Fe2O3 (space group Pna21), (120) surface, ending in O (out of Fe2O4) over half a plane of O, half a plane of Fe2O2, half a plane of Fe4O4, half a plane of Fe2O2, half a plane of O, Fe, Fe2O3 (out of Fe2O4) and O, from the bulk band edges by HSE06 -> surface ionization energy 7.82 eV; vs experimental value: Fe2O3 (hematite (alpha, corundum type), R-3c): surface ionisation energy 6.6 eV (film, photoelectron spectroscopy)
alpha-BaCu2S2 (210) by r2SCAN -> surface ionization energy 3.83 eV
LiCdInSe3 (space group Cm), (010) surface, 8.4 Å film by HSE06 -> surface ionization energy 6.51 eV
ilmenite-type CuVO3 (space group R-3), (20-25) surface, ending in 2 O over Cu, from the bulk band edges by r2SCAN -> surface ionization energy 5.73 eV
LaMo2SbO9 (space group C2/c), (10-1) surface, ending in Sb over half a plane of O, O, O, Mo, half a plane of O and MoO, from the bulk band edges by HSE06 -> surface ionization energy 7.43 eV
C14H14Cl2N4Pb (space group P2/c), (100) surface, ending in half a plane of Cl over half a plane of Pb, H, half a plane of Cl and C, from the bulk band edges by r2SCAN+rVV10 -> surface ionization energy 6.28 eV
Cu(O2)F3 (001) (space group P2/m, no. 10), O-terminated, with O beneath, from the bulk band edges by HSE06 -> surface ionization energy 8.27 eV
Mg2TeSe (space group I-42d), (001) surface, ending in half a plane of Mg over TeSe, from the bulk band edges by r2SCAN+rVV10 -> surface ionization energy 6.65 eV
Sr6Se5S (131) (space group C2/m, no. 12), Sr6Se5S-terminated, with Sr6Se5S beneath, from the bulk band edges by HSE06 -> surface ionization energy 5.07 eV
K2ZnSiS4 (100) (space group C2/c, no. 15) by r2SCAN -> surface ionization energy 4.87 eV
BaZrN2 (001) (space group P4/nmm, no. 129), Ba-terminated, with N beneath, from the bulk band edges by HSE06 -> surface ionization energy 2.55 eV
YF3 (0001) (space group P-3c1, no. 165), terminated by 3 F, with F beneath, from the bulk band edges by HSE06 -> surface ionization energy 10.56 eV
Li6YN3 (100) (space group C2/m, no. 12) by r2SCAN -> surface ionization energy 3.04 eV
C14H10HgN6S2 (20-1) (space group C2/c, no. 15), terminated by H (out of CH2), with H (out of CH), half a layer of C, half a layer of C, HN, half a layer of C, half a layer of C, CHNS, C (out of CH), CH (out of CH2), 2 N, CH2, CH, H (out of CHNS) and 2 C beneath, from the bulk band edges by HSE06 -> surface ionization energy 7.05 eV
BeGeAsP (space group I212121), (110) surface, ending in As over BeGe, from the bulk band edges by r2SCAN -> surface ionization energy 5.29 eV
PdSnS (001) (space group P2_13, no. 198), film 9.2 angstroms in thickness by SCAN+rVV10 -> surface ionization energy 5.21 eV
La3BiO6 (21-34) (space group R-3, no. 148), LaO2-terminated, with La beneath, from the bulk band edges by HSE06 -> surface ionization energy 4.10 eV
C2H10Ga2Ge4N2O12 (-111) (space group P-1, no. 2), Ga-terminated, with O beneath, from the bulk band edges by r2SCAN+rVV10 -> surface ionization energy 7.99 eV
Li2AgSb (110) (space group F-43m, no. 216), Li2AgSb-terminated, with Li2AgSb beneath, from the bulk band edges by HSE06 -> surface ionization energy 3.83 eV
IrSiSe (100) (space group P2_1/c, no. 14), Se-terminated, with Ir beneath, from the bulk band edges by HSE06 -> surface ionization energy 5.78 eV
BeZn3S4 (space group I-42m), (100) surface, 10.5 Å film by LDA -> surface ionization energy 6.52 eV
AgCrF4 (space group P21/c), (100) surface, ending in half a plane of Ag over F, from the bulk band edges by HSE06 -> surface ionization energy 6.14 eV
ScInS3 (space group Cmc2_1, no. 36), 2D form, layer number N = 1 by TM -> surface ionization energy 6.60 eV
Ca4O(PO4)2 (001) (space group P2_1, no. 4), terminated by half a layer of Ca2O6, with O beneath, from the bulk band edges by HSE06 -> surface ionization energy 6.51 eV
LiSr4Si4N8F (110) (space group P4nc, no. 104), terminated by half a layer of N, with Si beneath, from the bulk band edges by HSE06 -> surface ionization energy 4.63 eV
MgGaVO4 (space group Imma), (001) surface, ending in Ga over V2O4, from the bulk band edges by r2SCAN+U -> surface ionization energy 4.82 eV
BaZnS2 (space group C2/c), (010) surface by r2SCAN+rVV10 -> surface ionization energy 4.57 eV
Zn2SeS (01-12) (space group P3m1, no. 156), terminated by half a layer of Zn, with Se beneath, from the bulk band edges by HSE06 -> surface ionization energy 6.43 eV
WMoF6 (01-12) (space group R-3, no. 148), terminated by 2 F, with WMo beneath, from the bulk band edges by HSE06 -> surface ionization energy 5.66 eV
MgCdSe2 (001) (space group P-4m2, no. 115), terminated by half a layer of Cd, with Se beneath, from the bulk band edges by HSE06 -> surface ionization energy 6.36 eV
SrCuAs (10-11) (space group P6_3/mmc, no. 194), terminated by half a layer of Sr, with Cu beneath, from the bulk band edges by HSE06 -> surface ionization energy 2.25 eV
CuInS2 (100) (space group Pna2_1, no. 33), CuInS-terminated, with S beneath, from the bulk band edges by HSE06 -> surface ionization energy 5.76 eV; vs experimental value: CuInS2 (I-42d): surface ionisation energy 5.05 eV